Computed values

| crystal | space group | case | experiment | functional | volume [Å³/atom] |
|---|---|---|---|---|---|
| orthorhombic Ra2PdO3 | Immm, #71 | - | - | r2SCAN | 18.9 |
| tetradymite-type Sb2Te2Se | R-3m | - | volume 30.32 Å³/atom (302 K, diffraction) | r²SCAN+rVV10 | 31.1 |
| tetragonal LiLa2Pt4Si3 | P-4m2, #115 | - | - | r2SCAN | 18.2 |
| La4Co3FeO12 | P-1 | - | - | r²SCAN+U | 11.5 |
| RbSrInBr6 | P-31c | - | - | r²SCAN+rVV10 | 37.6 |
| antiperovskite tetracobalt nitride | - | +1.6% biaxial strain in the (001) plane | - | rVV10 | 10.8 |
| rhombohedral In3GaNSb3 | R3m, #160 | - | - | HSE06 | 28.3 |
| Y4CoSn8 | Pmm2 | - | - | r2SCAN | 25.0 |
| Sc4Pb3Ge | Cm | - | - | LDA | 22.0 |
| Hf2ZrSe4Te2 | P-3m1 | +1.5% biaxial strain in the (0001) plane | - | SCAN+rVV10 | 27.7 |
| monoclinic MnPS3 (manganese thiophosphate) | C2/m, #12 | - | - | r2SCAN | 21.5 |
| monoclinic ordered La3As1.5P0.5 | Cm, #8 | +1.5% uniaxial strain along [100] | - | PBEsol | 32.2 |